DFT results

hybrid DFT (HSE06) run on Y2O2(SO4) in C2/c finished: electronic permittivity = 3.37, refractive index = 1.84, birefringence = 0.073, reflectance below the gap = 0.087, electronic polarisability = 11.2 Å³ per formula unit
r2SCAN+U run on cubic thallium cobaltinitrite (Tl3Co(NO2)6) in Fm-3, no. 202 finished: electronic permittivity = 3.91, ionic permittivity = 11.5, refractive index = 1.98, birefringence = 0.000, reflectance below the gap = 0.108, electronic polarisability = 36.1 Å³ per formula unit
DFT (r2SCAN) run on CaFe2O4-type La2BaO4 finished: electronic permittivity = 4.22, ionic permittivity = 23.8, refractive index = 2.05, birefringence = 0.041, reflectance below the gap = 0.119, electronic polarisability = 15.5 Å³ per formula unit
r2SCAN and HSE06 run on In2IrO6 in Pnnm finished: electronic permittivity = 6.34, ionic permittivity = 14.9, refractive index = 2.52, birefringence = 0.765, reflectance below the gap = 0.186, electronic polarisability = 18.2 Å³ per formula unit
hybrid DFT (HSE06) run on cubic perovskite strontium zirconate finished: electronic permittivity = 3.99, refractive index = 2.00, birefringence = 0.000, reflectance below the gap = 0.111, electronic polarisability = 8.50 Å³ per formula unit
DFT (r2SCAN) run on rhombohedral rubidium hexafluoroarsenate (RbAsF6) in R-3, no. 148 finished: electronic permittivity = 1.97, ionic permittivity = 2.61, refractive index = 1.40, birefringence = 0.012, reflectance below the gap = 0.028, electronic polarisability = 7.01 Å³ per formula unit
hybrid DFT (HSE06) run on monoclinic palladium selenate (PdSeO4) in C2/c, no. 15 finished: electronic permittivity = 3.42, refractive index = 1.85, birefringence = 0.214, reflectance below the gap = 0.089, electronic polarisability = 9.81 Å³ per formula unit
hybrid DFT (HSE06) run on tetragonal PtSm2BaO5 in P4/mbm, no. 127 finished: electronic permittivity = 4.77, refractive index = 2.18, birefringence = 0.067, reflectance below the gap = 0.138, electronic polarisability = 17.6 Å³ per formula unit
DFT (r2SCAN) run on half-Heusler ScPdSb in F-43m finished: electronic permittivity = 16.2, ionic permittivity = 3.15, refractive index = 4.03, birefringence = 0.000, reflectance below the gap = 0.363, electronic polarisability = 12.7 Å³ per formula unit
r2SCAN and r2SCAN+rVV10 run on orthorhombic VAg3Se2S2 in Cmm2, no. 35 finished: electronic permittivity = 5.90, ionic permittivity = 0.53, refractive index = 2.43, birefringence = 0.057, reflectance below the gap = 0.174, electronic polarisability = 31.9 Å³ per formula unit
DFT (r2SCAN) run on hexagonal chromium dinitride (CrN2) in P-6m2, no. 187 finished: electronic permittivity = 20.7, ionic permittivity = 0.34, refractive index = 4.55, birefringence = 0.039, reflectance below the gap = 0.409, electronic polarisability = 4.83 Å³ per formula unit
hybrid DFT (HSE06) run on triclinic copper tungstate (CuWO4) in P-1, no. 2 finished: electronic permittivity = 4.31, refractive index = 2.08, birefringence = 0.219, reflectance below the gap = 0.122, electronic polarisability = 9.13 Å³ per formula unit; vs measured: electronic permittivity = 4.5 (along c, fit to index dispersion from interference fringes)
r2SCAN and r2SCAN+rVV10 run on orthorhombic AgYSrSe3 in Cmcm, no. 63 finished: electronic permittivity = 6.63, ionic permittivity = 9.52, refractive index = 2.57, birefringence = 0.125, reflectance below the gap = 0.194, electronic polarisability = 23.6 Å³ per formula unit
DFT (r2SCAN) run on rhombohedral barium carbonate (BaCO3) in R3m, no. 160 finished: electronic permittivity = 2.78, ionic permittivity = 5.10, refractive index = 1.67, birefringence = 0.186, reflectance below the gap = 0.063, electronic polarisability = 6.65 Å³ per formula unit; vs measured: BaCO3 (witherite, Pnma): refractive index = 1.6 (powder, pigment, direction-averaged), size of the birefringence = 0.148 (at 589 nm, gamma minus alpha)
hybrid DFT (HSE06) run on orthorhombic MgLaB3O7 in Cmme, no. 67 finished: electronic permittivity = 3.26, refractive index = 1.81, birefringence = 0.037, reflectance below the gap = 0.083, electronic polarisability = 11.3 Å³ per formula unit
r2SCANh run on rhombohedral CuLuO2 in R-3m, no. 166 finished: electronic permittivity = 4.44, lowest optical vibration at Γ = 115 cm⁻¹, highest vibration at Γ, with the longitudinal shift = 733 cm⁻¹